PET-OMAD-S (machine-learned potential) run on shandite-type Pb₂Ni₃Se₂ (space group R3̄m) (remark: without LO-TO splitting) finished: highest phonon wavenumber at q = 0 (without LO–TO splitting) = 298 cm^-1
DFT-PBEsol run on orthorhombic In₄RhYb (space group Pmma) finished: energy to promote an f electron to empty band states (Hubbard-I limit) = 0.7 eV
DFT-r2SCAN run on trigonal WTa₂K₂O₉ (space group P3m1) finished: volume per atom = 13.1 Å3/atom
GFN1-xTB (tight binding) run on orthorhombic Ti₃ZrO₈ (space group Cmmm), shear strain of +4.5% between the [100] and [010] directions finished: hole conductivity effective mass (directional harmonic mean) = 0.889 m0, strain energy = 2.487 meV atom⁻¹, shear component of the stress tensor = 1.890 GPa
r2SCAN+U run on MnF3 (space group Cmmm) finished: volume per atom = 15.1 Å3/atom [measured: MnF3 (C2/c): volume 12.55 Å³/atom (diffraction)]
r2SCAN+rVV10 run on monoclinic Tl₄I₄O₃ (space group Cm) finished: volume per atom = 29.8 Å3/atom
DFT-r2SCAN run on tetragonal MnThAsN (space group P4/nmm) finished: total magnetic moment per atom = 0.00 μ_B/atom
r2SCAN+rVV10 run on orthorhombic LaSi₂P₆ (space group Cmc2₁) finished: calculated Kane energy at the minimum direct band gap = 0.17 eV
DFT-PBEsol run on orthorhombic AlInMn₄B₄ (space group Cmmm), without spin polarization finished: DOS near E_F (about ±0.4 eV) = 0.707 states/eV per atom, energy referenced to the solution from a ferromagnetic initial guess = 0.65 meV per Mn atom
r2SCAN+U run on monoclinic Cr₂RbF₆ (space group P2/m) finished: D_calc = 3.83 g/cm^3, ΔE vs. competing phases = 57 meV atom⁻¹
DFT (LDA) run on W (space group Im-3m) finished: volume per atom = 15.4 Å3/atom [measured: volume 15.85 Å³/atom (298 K, diffraction)]
DFT-HSE06 run on hexagonal Sn₂Ca₆Ge (space group P6̄2m) finished: calculated VBM–CBM gap = 0.19 eV
DFT-PBE run on tetragonal Al₁₅Ta₂Ti₃ (space group I4/mmm) finished: D_calc = 4.74 g/cm^3, ΔE vs. competing phases = 0 meV atom⁻¹, cohesive energy (E_coh) = 4.55 eV atom⁻¹, DOS at E_F = 0.30 per eV per atom
a calculation of effective masses (r2SCAN on HSE06+D3's structure, without spin-orbit coupling) run on tetragonal PdK₂Br₄ (space group P4/mmm) finished: larger of the electron and hole density-of-states effective masses (r2SCAN) = 6.90 m0
Tersoff (force field) run on ZnO, +2% uniaxial strain parallel to [0001] finished: volume per atom = 11.9 Å3/atom [measured: unstrained ZnO (P63mc): volume 11.80 Å³/atom (diffraction)]
G0W0@r2SCAN run on cubic ScBa₂SbO₆ (space group Fm3̄m), start: r²SCAN finished: lowest direct r2SCAN+G0W0 bandgap = 6.19 eV, r2SCAN-based G0W0 direct–fundamental gap difference = 0.02 eV [measured: band gap 4.2 eV (powder, diffuse reflectance)]
DFT-r2SCAN run on cubic Co₁₃Ge₃ (space group Pm3̄m) finished: D_calc = 9.04 g/cm^3, cohesive energy (E_coh) = 4.57 eV atom⁻¹, DOS at E_F = 0.68 per eV per atom
DFT (LDA) run on hexagonal NbTaS₄ (space group P6̄m2) finished: D_calc = 6.27 g/cm^3, DOS at E_F = 0.82 per eV per atom
DFT-r2SCAN run on LiAlMo2O8 (space group P-3m1) finished: ΔH_f = -2.38 eV atom⁻¹
DFT-HSE06 run on rhombohedral MoSe₂ finished: calculated minimum vertical gap between the valence and conduction bands = 1.80 eV [measured: MoSe2 (2H, P63/mmc): smallest direct gap 1.69 eV (single crystal, 77 K, A exciton series limit, E perpendicular to c, exciton absorption series)]
r2SCAN+rVV10 run on orthorhombic Cs₂SiP₂ (space group Ibam) finished: volume per atom = 32.4 Å3/atom [measured: volume 32.66 Å³/atom (diffraction)]
MACE-MPA-0 (machine-learned potential) run on SnSiO3 (space group R-3) finished: volume per atom = 14.4 Å3/atom
DFT-PBEsol run on tetragonal AgTi₂ (space group I4/mmm) finished: D_calc = 6.789 g/cm^3, ⟨d_NN⟩ = 2.808 Å, lattice parameter a = 2.896 Å, c-axis lattice parameter = 11.88 Å, average nearest-neighbor distance at the 12-coordinate Ti site = 2.851 Å [measured: a = 2.96, c = 11.85 Å (MoSi2 type (C11b), converted to the accepted unit cell)]
r2SCAN+rVV10 run on Cs2LuInCl6 (space group R-3) finished: calculated VBM–CBM gap = 3.55 eV